When Cs4ErY3Se8 (R-3m) is calculated with r2SCAN+rVV10, the mn* parallel to the (001) plane is 0.45 mₑ and the me*[001] is 0.57 mₑ.
When rutile F₂Ni (P4₂/mnm) is calculated with revPBE+D3 (remark: D3 may have made this false), the elastic stiffness coefficient c33 is 192 GPa, the elastic stiffness coefficient c44 is 39.3 GPa and the elastic stiffness coefficient c66 is 89.2 GPa. When it is measured, the C33 is 220.8 GPa (300 K, ultrasonic pulse superposition), the C44 is 46.5 GPa (300 K, ultrasonic pulse superposition) and the C66 is 99.4 GPa (300 K, ultrasonic pulse superposition).
We ran GGA-PBEsol on the neutral Al vacancy in Al₃CoSn₂Zr₃ (P31m) (periodic cell with 27 atoms) (remark: doubtful: the cells may be in different spin or electronic states, so their differences needn't come from the stated change) and found that its D(E) averaged from about 0.4 eV below to about 0.4 eV above EF is 0.690 states/eV per atom.
When AsCoCr (P-62m) is calculated with r²SCAN, the optical absorption per unit volume of a small spherical particle in water between 400 and 700 nm is 12 μm²/μm³ and the optical absorption per unit volume of a small spherical particle in water between 700 and 1350 nm is 4.7 μm²/μm³.